* In4AlGaP2As4 (space group Cm), under biaxial strain of +1.5% in the (001) plane, other dimensions fixed: HSE (remark: without LO-TO splitting) top optical phonon 346 cm⁻¹
* BaHfTa2O8 (space group P-3m1): CHGNet 0.3.0 (machine-learned potential) (remark: without LO-TO splitting) top optical phonon 899 cm⁻¹
* ordered NbAs0.125P0.875 (space group Cmm2): SevenNet-0 (machine-learned potential) (remark: without LO-TO splitting) top optical phonon 329 cm⁻¹
* CuCNTe (space group R3m): PET-OMat-S+D3(BJ) (machine-learned potential) (remark: without LO-TO splitting) top optical phonon 2168 cm⁻¹
* Pd2AgS4 (palladium silver sulfide) (space group P2/m): MACE-MPA-0 (machine-learned potential) (remark: without LO-TO splitting) top optical phonon 327 cm⁻¹
* CaCu6Si2 (calcium copper silicide) (space group P4/mmm): HSE (remark: without LO-TO splitting) top optical phonon 390 cm⁻¹
* GaAl2BP4 (space group P3m1): r²SCAN (remark: without LO-TO splitting) top optical phonon 700 cm⁻¹
* Pb3SeTe2 (space group Immm): r²SCAN (remark: without LO-TO splitting) top optical phonon 115 cm⁻¹
* Lu(CH3ON)2(HCO2)3 (space group C2): r²SCAN (remark: without LO-TO splitting) top optical phonon 3543 cm⁻¹
* NbBS (space group R-3m): r2SCAN+D3(BJ) (remark: without LO-TO splitting) top optical phonon 710 cm⁻¹
* intermetallic Li7Pt2 (space group P-31m): DFT-LDA (remark: without LO-TO splitting) top optical phonon 470 cm⁻¹
* caesium pyrosulfate (space group C2/c): r²SCAN (remark: has imaginary modes; without LO-TO splitting) top optical phonon 1280 cm⁻¹
* MgPt5P (magnesium platinum phosphide) (space group P4/mmm): r²SCAN (remark: without LO-TO splitting) top optical phonon 333 cm⁻¹
* Zr3GeN (space group Cmcm): HSE (remark: without LO-TO splitting) top optical phonon 555 cm⁻¹
* AgCd2GaO4 (silver cadmium gallium oxide) (space group Pmn21): MACE-MPA-0 (machine-learned potential) (remark: without LO-TO splitting) top optical phonon 592 cm⁻¹
* KBiP2Se6 (space group P21): r2SCAN+rVV10 (remark: without LO-TO splitting) top optical phonon 513 cm⁻¹
* Cs5AuO2S (space group P4/mmm): GGA-PBEsol (remark: without LO-TO splitting) top optical phonon 589 cm⁻¹
* PtSBr2 (space group P21/m), ε_biax = +1% in the (100) plane: DFT-LDA (remark: without LO-TO splitting) top optical phonon 382 cm⁻¹
* Lu2TaBiO8 (lutetium tantalum bismuth oxide) (space group C2): SevenNet-0 (machine-learned potential) (remark: without LO-TO splitting) top optical phonon 748 cm⁻¹
* intermetallic MnRh2Al3 (space group P4/mmm), ε_biax = +1% in the (110) plane: GGA-PBEsol (remark: without LO-TO splitting) top optical phonon 400 cm⁻¹
* HgZn3S4 (space group P-43m): r²SCAN (remark: without LO-TO splitting) top optical phonon 318 cm⁻¹
* Rb2HfCl4Br2 (space group I4/m): GGA-PBEsol (remark: without LO-TO splitting) top optical phonon 308 cm⁻¹
* Na2H2ClF3 (space group Pm), ε_biax = +4.5% in the (001) plane: HSE (remark: without LO-TO splitting) top optical phonon 2544 cm⁻¹
* Cu2MnSiSe4 (space group I-42m), ε_biax = +1.6% in the (001) plane: HSE (remark: without LO-TO splitting) top optical phonon 410 cm⁻¹
* Ca2Cd3Se4Te (space group Cm), +0.75% uniaxial strain along [100]: r²SCAN (remark: without LO-TO splitting) top optical phonon 202 cm⁻¹
* cubic strontium ferrate(IV), ε_biax = -1.5% in the (110) plane: SevenNet-0 (machine-learned potential) (remark: without LO-TO splitting) top optical phonon 492 cm⁻¹ [observed: unstrained SrFeO3 (cubic perovskite, Pm-3m): highest zone-centre phonon = 559 cm⁻¹ (300 K, far-infrared ellipsometry)]
* magnesium aluminum oxide spinel, -0.8% uniaxial deformation along [110]: r²SCAN (remark: without LO-TO splitting) top optical phonon 778 cm⁻¹ [observed: unstrained MgAl2O4 (cubic spinel, Fd-3m): highest zone-centre phonon = 768 cm⁻¹ (single crystal, confocal Raman)]
* AcHgO6I (space group P312): r²SCAN (remark: without LO-TO splitting) top optical phonon 708 cm⁻¹
* intermetallic ScRhIn5 (space group P4/mmm): GGA-PBEsol (remark: without LO-TO splitting) top optical phonon 207 cm⁻¹
* Al3AsSe3 (space group Cm): r2SCAN+rVV10 (remark: without LO-TO splitting) top optical phonon 436 cm⁻¹
* YCrWO6 (space group Pna21): r2SCAN+U (remark: without LO-TO splitting) top optical phonon 886 cm⁻¹
* Ca2CuNiGe2 (calcium copper nickel germanide) (space group P-4m2): PET-OMat-S (machine-learned potential) (remark: without LO-TO splitting) top optical phonon 219 cm⁻¹